First-principles data

* Ga$_5$Cu$_6$Hf$_3$ [Immm, orthorhombic]: r2SCAN meta-GGA absorption of a small sphere in water (400 to 700 nm) 17 μm²/μm³, absorption of a small sphere in water (700 to 1350 nm) 5.6 μm²/μm³
* NbCrMnTe$_4$ [Cm, monoclinic]: r2SCAN meta-GGA resistivity times mean free path along worst axis 305 ×10⁻¹⁶ Ω m²
* CsMgTiI6 [C2]: HSE06 hybrid DFT computed least direct gap 2.41 eV, computed band gap with spin-orbit coupling 2.35 eV
* ZnIr$_2$Sc$_2$ [C2/c, monoclinic]: r2SCAN meta-GGA states at Fermi level with spin-orbit coupling 0.30 per eV per atom, cohesive energy with spin-orbit coupling 5.26 eV/atom
* EuIBr [Pnma, orthorhombic]: r2SCAN+rVV10 and HSE06 electronic permittivity 4.37, ionic permittivity 5.80, refractive index 2.09, birefringence 0.005, reflectance below the gap 0.125, electronic polarisability 12.1 Å³ per formula unit
* a-Al$_{0.45}$Y$_{0.37}$Si$_{0.18}$O$_x$N$_y$ (N/(N+O) = 0.31): r2SCAN+rVV10 (remark: a learned potential made the glass) density 3.944 g/cm³, Young's modulus 131.942 GPa, mean coordination of the cations 4.889, mean bond length 2.044 Å, formation energy -2.786 eV/atom
* Co$_3$Ti$_2$Ge [P6$_3$/mmc, hexagonal]: r2SCAN meta-GGA mean spins within spheres (Co) 0.36 μB
* β-Ga$_2$O$_3$ [C2/m, monoclinic], lithium-zinc pair (Li$_{Ga}$–Zn$_{Ga}$): HSE06 hybrid DFT (remark: the host may rearrange around Li_Ga–Zn_Ga(+1)) binding energy (positive if they attract) (Fermi level at the host's own trapped hole's level) 0.64 eV
* A-La$_2$O$_3$, oxygen vacancy, 2d site at (1/3, 2/3, 0.65): HSE06 hybrid DFT (remark: further charges may be stable) emission width at 300 K (hole capture at charge +1) 0.62 eV
* A15 SnV$_3$: HSEsol formation energy -0.4 eV/atom; vs measured: formation enthalpy -66.9 kJ/mol (cubic, 298 K)
* Bi$_2$Te$_2$S [C2/m, monoclinic]: SevenNet-l3i5+D3(BJ) (machine-learned potential) volume 30 Å³/atom; vs measured: Bi2Te2S (R-3m): volume 32.29 Å³/atom (diffraction)
* Ni2CuAuN [P4/mmm]: r2SCAN meta-GGA mean Bader basin volume (Ni) 9.8 Å³, mean Bader basin volume (Cu) 9.5 Å³, mean Bader basin volume (Au) 18.8 Å³, mean Bader basin volume (N) 8.1 Å³
* C$_{11}$H$_9$FN$_2$O$_2$ [P-1, triclinic]: r2SCAN+rVV10 elastic constant (C45) -1.2 GPa, elastic constant (C46) -3.2 GPa, elastic constant (C56) -1.8 GPa
* Ta$_2$MgLa$_2$Ca$_3$O$_{12}$ [P1, triclinic]: r2SCAN meta-GGA shear modulus 71 GPa, Young's modulus 183 GPa
* Co(CH$_4$N$_2$S)$_2$(SCN)$_2$ [P-1, triclinic]: r2SCAN+rVV10 elastic constant (C24) 2.9 GPa, elastic constant (C25) -0.2 GPa, elastic constant (C26) -6.4 GPa, elastic constant (C34) 2.6 GPa, elastic constant (C35) -3.6 GPa, elastic constant (C36) -10.0 GPa
* PmSc(BO3)2 [R-3]: r2SCAN meta-GGA hole mass (in the ab plane) 1.7 m_e, hole mass (along c) 2.6 m_e